Computed values

Calculations on Au5Ca4Zn3 in Pm, No. 6 with r2SCAN yield an elastic constant (C44) of 25.8 GPa, an elastic constant (C55) of 19.0 GPa, an elastic constant (C66) of 20.8 GPa, an elastic constant (C15) of 2.1 GPa, an elastic constant (C25) of 0.2 GPa and an elastic constant (C35) of 1.0 GPa.
Calculations on Zr2Zn3Ga in Fmmm with r2SCAN yield an elastic constant (C44) of 90.4 GPa, an elastic constant (C55) of 93.4 GPa and an elastic constant (C66) of 92.1 GPa.
With r2SCAN, we obtain for B4Ta3W in Pm, No. 6 an elastic constant (C44) of 278 GPa, an elastic constant (C55) of 222 GPa, an elastic constant (C66) of 218 GPa, an elastic constant (C15) of 12.9 GPa, an elastic constant (C25) of -3.3 GPa and an elastic constant (C35) of -4.0 GPa.
Calculations on chalcopyrite GeP2Zn in I-42d, No. 122 with r2SCAN yield an elastic constant (C11) of 136 GPa, an elastic constant (C12) of 57.8 GPa, an elastic constant (C13) of 59.9 GPa, an elastic constant (C33) of 136 GPa, an elastic constant (C44) of 71.2 GPa and an elastic constant (C66) of 70.1 GPa.
Calculations on ordered CuIn0.5Ga0.5S2 in I-42m, No. 121 with r2SCAN yield an elastic constant (C11) of 108 GPa, an elastic constant (C12) of 70.3 GPa, an elastic constant (C13) of 65.6 GPa, an elastic constant (C33) of 104 GPa, an elastic constant (C44) of 44.2 GPa and an elastic constant (C66) of 48.4 GPa.
With r2SCAN, we obtain for InMg2O6V in R3, No. 146 an elastic constant (C15) of -7.2 GPa.
With r2SCAN+rVV10, we obtain for AgAlGeSe4 in I-4, No. 82 an elastic constant (C16) of -0.2 GPa.
With r2SCAN, we obtain for CoFeHfSi2 in I-4m2, No. 119 an elastic constant (C11) of 343 GPa, an elastic constant (C12) of 143 GPa, an elastic constant (C13) of 131 GPa, an elastic constant (C33) of 357 GPa, an elastic constant (C44) of 120 GPa and an elastic constant (C66) of 142 GPa.
With r2SCAN, we obtain for CoGe2Hf2 in C2/m, No. 12 an elastic constant (C11) of 298 GPa, an elastic constant (C12) of 120 GPa, an elastic constant (C22) of 243 GPa and an elastic constant (C23) of 137 GPa.
Calculations on Y4Ru3Rh in Pmmm with r2SCAN yield an elastic constant (C11) of 210 GPa, an elastic constant (C12) of 73.4 GPa, an elastic constant (C13) of 73.4 GPa, an elastic constant (C22) of 181 GPa, an elastic constant (C23) of 101 GPa and an elastic constant (C33) of 182 GPa.
With r2SCAN+rVV10, we obtain for MgSe4Sn3 in R-3m, No. 166 an elastic constant (C11) of 94.2 GPa, an elastic constant (C12) of 35.7 GPa, an elastic constant (C13) of 44.2 GPa, an elastic constant (C33) of 87.9 GPa, an elastic constant (C44) of 43.7 GPa and an elastic constant (C14) of -13.4 GPa.
With r2SCAN, we obtain for MgPt6Zn5 in Immm an elastic constant (C11) of 266 GPa, an elastic constant (C12) of 158 GPa, an elastic constant (C13) of 145 GPa, an elastic constant (C22) of 223 GPa, an elastic constant (C23) of 158 GPa and an elastic constant (C33) of 267 GPa.
Calculations on As2BiS4 in P1, No. 1 with r2SCAN+rVV10 yield an elastic constant (C11) of 47.9 GPa, an elastic constant (C12) of 18.1 GPa, an elastic constant (C13) of 19.4 GPa, an elastic constant (C22) of 34.7 GPa, an elastic constant (C23) of 17.0 GPa and an elastic constant (C33) of 41.3 GPa.
With r2SCAN, we obtain for CuLaSi3Y in Fmmm, No. 69 an elastic constant (C44) of 67.0 GPa, an elastic constant (C55) of 80.9 GPa and an elastic constant (C66) of 75.6 GPa.
Calculations on FeO10P2V2 in P21/c, No. 14 with r2SCAN+U yield an elastic constant (C46) of -1.4 GPa.
With r2SCAN+U, we obtain for γII-FeLi2O4Si an elastic constant (C11) of 135 GPa, an elastic constant (C12) of 88.4 GPa, an elastic constant (C13) of 45.6 GPa, an elastic constant (C22) of 244 GPa, an elastic constant (C23) of 61.8 GPa and an elastic constant (C33) of 102 GPa.
With r2SCAN, we obtain for AgAu2RhSr8 in P2/m, No. 10 an elastic constant (C44) of 11.6 GPa, an elastic constant (C55) of 14.2 GPa, an elastic constant (C66) of 7.9 GPa, an elastic constant (C15) of 0.0 GPa, an elastic constant (C25) of 0.9 GPa and an elastic constant (C35) of -0.4 GPa.
With r2SCAN+U, we obtain for Ca3Ir2Mn2O12 in P1, No. 1 an elastic constant (C24) of -2.7 GPa, an elastic constant (C25) of -5.2 GPa, an elastic constant (C26) of 8.8 GPa, an elastic constant (C34) of -3.6 GPa, an elastic constant (C35) of 10.2 GPa and an elastic constant (C36) of -0.3 GPa.
Calculations on La(HCO2)3 in R3m, No. 160 with r2SCAN yield an elastic constant (C11) of 120 GPa, an elastic constant (C12) of 63.4 GPa, an elastic constant (C13) of 50.4 GPa, an elastic constant (C33) of 114 GPa, an elastic constant (C44) of 27.3 GPa and an elastic constant (C14) of -8.8 GPa.
Calculations on LaMnSi2 in Cmcm, No. 63 with r2SCAN yield an elastic constant (C44) of 65.8 GPa, an elastic constant (C55) of 66.0 GPa and an elastic constant (C66) of 70.9 GPa.
Calculations on Ca2O5W in C2, No. 5 with r2SCAN yield an elastic constant (C44) of 14.6 GPa, an elastic constant (C55) of 52.5 GPa, an elastic constant (C66) of 39.4 GPa, an elastic constant (C15) of -20.6 GPa, an elastic constant (C25) of 9.6 GPa and an elastic constant (C35) of -14.2 GPa.
Calculations on LiCaCoF6 in C2/c with r2SCAN+U (remark: elastically unstable) yield an elastic constant (C44) of 35.9 GPa, an elastic constant (C55) of 40.1 GPa, an elastic constant (C66) of 7.0 GPa, an elastic constant (C15) of 10.3 GPa, an elastic constant (C25) of -5.7 GPa and an elastic constant (C35) of -1.4 GPa.
With r2SCAN+U, we obtain for F6K3Ti in P-1, No. 2 an elastic constant (C24) of -2.4 GPa, an elastic constant (C25) of 0.7 GPa, an elastic constant (C26) of 2.5 GPa, an elastic constant (C34) of 5.6 GPa, an elastic constant (C35) of 14.3 GPa and an elastic constant (C36) of 0.3 GPa.
Calculations on SrCa3Ag in Cm with r2SCAN yield an elastic constant (C44) of 14.7 GPa, an elastic constant (C55) of 6.1 GPa, an elastic constant (C66) of 12.2 GPa, an elastic constant (C15) of -2.2 GPa, an elastic constant (C25) of 0.1 GPa and an elastic constant (C35) of 2.2 GPa.
With r2SCAN, we obtain for Ga2LaRh3 in P6/mmm, No. 191 an elastic constant (C11) of 245 GPa, an elastic constant (C12) of 79.3 GPa, an elastic constant (C13) of 115 GPa, an elastic constant (C33) of 276 GPa and an elastic constant (C44) of 74.3 GPa.
With r2SCAN+rVV10, we obtain for C10H12O3 in P21 an elastic constant (C44) of 5.3 GPa, an elastic constant (C55) of 5.7 GPa, an elastic constant (C66) of 6.7 GPa, an elastic constant (C15) of -3.7 GPa, an elastic constant (C25) of 0.4 GPa and an elastic constant (C35) of -4.6 GPa.
Calculations on IrPt5Rh4 in P-1, No. 2 with r2SCAN yield an elastic constant (C45) of 2.3 GPa, an elastic constant (C46) of 15.3 GPa and an elastic constant (C56) of 5.0 GPa.
Calculations on GeKNaO3 in Pna21, No. 33 with r2SCAN yield an elastic constant (C44) of 30.2 GPa, an elastic constant (C55) of 41.8 GPa and an elastic constant (C66) of 16.9 GPa.
Calculations on CrLaO4Sr in I4mm, No. 107 with r2SCAN+U yield an elastic constant (C11) of 296 GPa, an elastic constant (C12) of 67.8 GPa, an elastic constant (C13) of 94.3 GPa, an elastic constant (C33) of 300 GPa, an elastic constant (C44) of 80.8 GPa and an elastic constant (C66) of 76.3 GPa.
With r2SCAN, we obtain for Hf2RuSi2 in P4/mbm an elastic constant (C11) of 290 GPa, an elastic constant (C12) of 186 GPa, an elastic constant (C13) of 120 GPa, an elastic constant (C33) of 283 GPa, an elastic constant (C44) of 125 GPa and an elastic constant (C66) of 131 GPa.
With r2SCAN, we obtain for SrCaCu4 in Immm an elastic constant (C44) of 28.4 GPa, an elastic constant (C55) of 28.2 GPa and an elastic constant (C66) of 24.5 GPa.
When AgY (Pm-3m) is measured, the C11 is 102.4 GPa (300 K, experiment quoted from Morris et al. 2004), the C12 is 54 GPa (300 K, experiment quoted from Morris et al. 2004) and the C44 is 37.2 GPa (300 K, experiment quoted from Morris et al. 2004). Calculations on AgY in Pm-3m, No. 221 with r2SCAN yield an elastic constant (C11) of 106 GPa, an elastic constant (C12) of 55.7 GPa and an elastic constant (C44) of 34.5 GPa.